DFT results

Within r2SCAN, cubic C2 N4 Si1 in No. 224 is found to have a pressure coefficient of the band gap dE_g/dP of 18.8 meV/GPa, a calculated derivative of the band gap with respect to ln V of -2.10 eV, a calculated aV (lowest direct gap) of -2.13 eV and a bulk modulus of elasticity of 112 GPa.
cubic ordered In0.75Ga1.25O3 in No. 230 was studied in r2SCAN, where its pressure coefficient of the band gap dE_g/dP equals 38.1 meV/GPa, its calculated derivative of the band gap with respect to ln V equals -6.48 eV, its calculated aV (lowest direct gap) equals -6.36 eV and its bulk modulus of elasticity equals 170 GPa.
Within r2SCAN+U, monoclinic Ag3 F7 Mn1 in No. 8 is found to have a pressure coefficient of the band gap dE_g/dP of 4.8 meV/GPa, a calculated derivative of the band gap with respect to ln V of -0.26 eV, a calculated aV (lowest direct gap) of 0.41 eV, a d ln M/d ln V of 0.01 and a bulk modulus of elasticity of 55.1 GPa.
Within r2SCAN, monoclinic Ag1 F5 Ge1 in No. 15 is found to have a pressure coefficient of the band gap dE_g/dP of 44.3 meV/GPa, a calculated derivative of the band gap with respect to ln V of -0.91 eV, a calculated aV (lowest direct gap) of -1.03 eV and a bulk modulus of elasticity of 20.6 GPa.
Within r2SCAN+rVV10, tetragonal Co1 Fe1 Se2 in No. 115 is found to have a pressure coefficient of the band gap dE_g/dP of -53.3 meV/GPa, a calculated derivative of the band gap with respect to ln V of 1.40 eV, a calculated aV (lowest direct gap) of 1.14 eV, a d ln M/d ln V of 0.24 and a bulk modulus of elasticity of 26.3 GPa.
Within r2SCAN+rVV10, triclinic C12H22CoN4O6 in No. 2 is found to have a pressure coefficient of the band gap dE_g/dP of -25.6 meV/GPa, a calculated derivative of the band gap with respect to ln V of 0.44 eV, a calculated aV (lowest direct gap) of 0.34 eV, a d ln M/d ln V of -0.01 and a bulk modulus of elasticity of 17.3 GPa.
Within r2SCAN+U+rVV10, orthorhombic Br2 F1 Ti1 in No. 71 is found to have a pressure coefficient of the band gap dE_g/dP of -45.9 meV/GPa, a calculated derivative of the band gap with respect to ln V of 0.99 eV, a calculated aV (lowest direct gap) of 0.98 eV, a d ln M/d ln V of 0.08 and a bulk modulus of elasticity of 21.6 GPa.
As measured, In2S3 (I41/amd) has a bulk modulus of 63 GPa (powder, high-pressure X-ray diffraction). As measured, In2S3 (spinel, Fd-3m) has a pressure slope of the gap of 76 meV/GPa (298 K, indirect gap, optical absorption). Within r2SCAN+rVV10, In2S3 in P61 is found to have a pressure coefficient of the band gap dE_g/dP of -15.9 meV/GPa, a calculated derivative of the band gap with respect to ln V of 0.45 eV, a calculated aV (lowest direct gap) of 0.45 eV and a bulk modulus of elasticity of 28.4 GPa.
CuAsF6 in C2/m was studied in r2SCAN, where its pressure coefficient of the band gap dE_g/dP equals 12.8 meV/GPa, its calculated derivative of the band gap with respect to ln V equals -0.28 eV, its calculated aV (lowest direct gap) equals -0.35 eV and its bulk modulus of elasticity equals 21.5 GPa.
Zn4SeS3 in R3m was studied in r2SCAN, where its pressure coefficient of the band gap dE_g/dP equals 55.4 meV/GPa, its calculated derivative of the band gap with respect to ln V equals -4.14 eV, its calculated aV (lowest direct gap) equals -4.14 eV and its bulk modulus of elasticity equals 74.8 GPa.
triclinic C16H12AgClN2O4S in No. 2 was studied in r2SCAN+rVV10, where its pressure coefficient of the band gap dE_g/dP equals -53.4 meV/GPa, its calculated derivative of the band gap with respect to ln V equals 0.70 eV, its calculated aV (lowest direct gap) equals 0.67 eV and its bulk modulus of elasticity equals 13.0 GPa.
Ca3Si2O7 in Ima2 was studied in r2SCAN, where its pressure coefficient of the band gap dE_g/dP equals 51.5 meV/GPa, its calculated derivative of the band gap with respect to ln V equals -4.70 eV, its calculated aV (lowest direct gap) equals -4.51 eV and its bulk modulus of elasticity equals 91.2 GPa.